DFT results

| Compound | Symmetry | Method | Remark | E_f [eV atom⁻¹] | experimental value |
|---|---|---|---|---|---|
| Mn3Si2O(PO4)6 | #167 | r2SCAN+U | - | -2.37 | - |
| pyrochlore Ca2Nb2O7 | - | r2SCAN | - | -3.16 | Ca2Nb2O7 (P21): formation enthalpy -3346 kJ/mol (298.15 K) |
| La5RhGe2 | #55 | r2SCAN | - | -0.81 | - |
| Ba2HfS2Se2 | #139 | r2SCAN | - | -2.21 | - |
| Hf3Sn2B4 | #187 | PBEsol | - | -0.79 | - |
| Na3Ga(HPO4)(PO4)(OH) | #12 | r2SCAN | - | -2.17 | - |
| NaMgPO4 | Pnma | r2SCAN | - | -2.71 | - |
| PuNi3 | Pm-3m | PBEsol | doubtful | -0.16 | - |
| CsLi2HoI6 | #148 | r2SCAN+rVV10 | - | -1.54 | - |
| CaYAsSe | R3m | r2SCAN+rVV10 | - | -2.00 | - |
| Mn2VTe5 | #2 | r2SCAN+rVV10 | - | -0.48 | - |
| La2Zn3Ge6 | #63 | r2SCAN | - | -0.48 | - |